Y₃Ge₅ (001) (Fdd2) grown on Ta₂C (0001) (P3̄m1) by r2SCAN+rVV10 → ideal work of separation (W_sep) 3.77 J/m2, minimum atom–atom distance between film and substrate 2.52 Å, work function of Y₃Ge₅ minus that of Ta₂C -0.626 eV
AgAl [P2₁/m] by r2SCAN meta-GGA → ε1 at 633 nm -6.6, ε2 at 633 nm 30
BaPt₅(101̄0) surface [P6/mmm], terminated by Pt over 2 Pt by r2SCAN meta-GGA → vacuum work function 5.71 eV
ScZrC [C2/m] by r2SCAN meta-GGA → ωp 3.01 eV, root-mean-square Fermi velocity 3.08 ×10⁵ m/s, product of resistivity and mean free path 17.8 ×10⁻¹⁶ Ω m², minimum unscreened plasma frequency 1.73 eV, ħω_p (max) 3.57 eV, ρλ product along the best axis 13.0 ×10⁻¹⁶ Ω m²
silver(I) oxide [Ibam] by r2SCAN meta-GGA → mean atoms-in-molecules (AIM) charge on Ag 0.50 e, mean atoms-in-molecules (AIM) charge on O -1.01 e
VCrGaN [P-3m1] by r2SCAN meta-GGA → magnetic moment per atom 0.00 Bohr magnetons per atom
SrSiN₂ [P2₁/c] by r2SCAN meta-GGA → calculated smallest valence-to-conduction band separation at the same k-point 3.54 eV [measured: band gap 4.2 eV (powder, diffuse reflectance)]
Eu₂Pb [Pnma] by r2SCAN meta-GGA → K0 25 GPa
Mn₂FeSi [P4/mmm] by MACE-MPA-0 (machine-learned potential) → K0 135 GPa
Ga₅P₄As [Imm2] by GGA-PBEsol → atomic volume 20.6 Å3/atom
C₄H₈N₃O₄As [P1], P = 2 GPa by DSH → calculated smallest valence-to-conduction band gap at the same k-point 6.232 eV
NiRhPt14 [Amm2] by r2SCAN meta-GGA → DOS(EF) (with SOC) 1.45 per eV per atom, cohesive energy per atom with spin-orbit coupling (SOC) 5.11 eV atom⁻¹
Rb₂FeI₄ [P2₁] by r2SCAN+U+rVV10 → E_f -1.17 eV atom⁻¹
Hf2TiSnS8 [P3m1], neutral Sn-on-S antisite (site 8 of 8), 36-atom cell, from the pure elements by PET-OMat-S+D3(BJ) (machine-learned potential) → formation energy E_f 3.27 eV
perovskite copper selenite [Pnma] by r2SCAN meta-GGA → 44 component of the elastic stiffness tensor in Voigt notation 51.7 GPa, 55 component of the elastic stiffness tensor in Voigt notation 24.3 GPa, 66 component of the elastic stiffness tensor in Voigt notation 56.9 GPa
CoTeO3 [Pnma], (001) surface, 10.5 Å film by PET-OMat-S (machine-learned potential) (remark: not the ground state) → surface formation energy 0.42 J/m2
Nb₂V₂Mo₃ [C2/m] by r2SCAN meta-GGA → mean atoms-in-molecules (AIM) basin volume for Nb 15.9 Å3, mean atoms-in-molecules (AIM) basin volume for V 11.8 Å3, mean atoms-in-molecules (AIM) basin volume for Mo 17.8 Å3
Rb6CaCl8 [R-3] by r2SCAN+rVV10 → E_f -2.38 eV atom⁻¹
Hf₅NbSi₄ [P4/m] by r2SCAN meta-GGA → ratio of absorption cross-section to particle volume for a small sphere suspended in water at wavelengths of 400 to 700 nm 13 μm²/μm³, ratio of absorption cross-section to particle volume for a small sphere suspended in water at wavelengths of 700 to 1350 nm 5.7 μm²/μm³
CsZnScSe₃ [Cmcm] by r2SCAN+rVV10 → E_f -1.56 eV atom⁻¹
Ti₅Ru₆Ga [Immm], 99Ru Mössbauer resonance by r2SCAN meta-GGA → average isomer shift relative to Ru metal -0.09 mm/s
In5SnBi2 [Pbam] by r2SCAN+rVV10 → interband part of Im ε(ω) at a photon energy of 0.5 eV 195, interband part of Im ε(ω) at a photon energy of 0.75 eV 108, interband part of Im ε(ω) at a photon energy of 1 eV 79, interband part of Im ε(ω) at a photon energy of 1.25 eV 56, interband part of Im ε(ω) at a photon energy of 1.5 eV 39, interband part of Im ε(ω) at a photon energy of 2 eV 24
PtTeSe/W₀.₂₅Mo₀.₇₅Te₂ heterobilayer by r2SCAN+rVV10 → interlayer binding energy 16.8 meV Å⁻², vdW gap width 3.57 Å, interface dipole barrier 0.328 eV
MgFeGaO4 [P4122] by r2SCAN+U → magnetic moment per atom 0.00 Bohr magnetons per atom
Tl₄SnS₄ [P2₁/c] by r2SCAN + SOC → spin-orbit-induced spin splitting in the valence band 0.00 meV, coefficient α of the SOC-induced valence-band spin splitting 0.00 eV Å, conduction band spin-splitting energy 0.00 meV, conduction-band spin-splitting constant α 0.00 eV Å
Nb₃Cr₃C [Fd3̄m] by r2SCAN meta-GGA → K0 250 GPa
La₄ZnCd₂HgSi₄ [C2], P = 6 GPa by BLYP → N(E) within ~0.4 eV of EF 0.624 states/eV per atom
VMo3Ga2C2 [P3m1] by GGA-PBEsol → lowest zone-center optical phonon frequency (negative if imaginary) 85.82 1/cm, phonon-limited basal-plane resistivity at 300 K 22.94 uOhm cm, 300 K lattice-scattering resistivity along c 113.5 uOhm cm, λep 0.624, mean free path of electrons at 300 K 3.579 nm
Sr₂GaVO₆ [Fm3̄m] by HSE06 hybrid DFT → ion-clamped dielectric constant 5.10, refractive index (RI) 2.26, n_max − n_min 0.000, normal-incidence reflectance below the band gap 0.149, αel 15.7 Å³ per formula unit
La₂SeF₄ [R3̄m] by r2SCAN meta-GGA → shear modulus G 44.4 GPa, Young's modulus of elasticity 116 GPa, Poisson's coefficient ν 0.31, mass density 6.10 g/cm^3, bulk modulus under hydrostatic loading 97.9 GPa, Ranganathan–Ostoja-Starzewski anisotropy index 0.55
MnAlGe [Cm] by r2SCAN meta-GGA → mean atoms-in-molecules (AIM) basin volume for Mn 14.2 Å3, mean atoms-in-molecules (AIM) basin volume for Al 9.5 Å3, mean atoms-in-molecules (AIM) basin volume for Ge 19.0 Å3
NiRh/amorphous HfO₂ by r2SCAN meta-GGA (remark: a learned potential made the glass; this method failed a lab check: effective work function on HfO₂) → effective work function 4.57 eV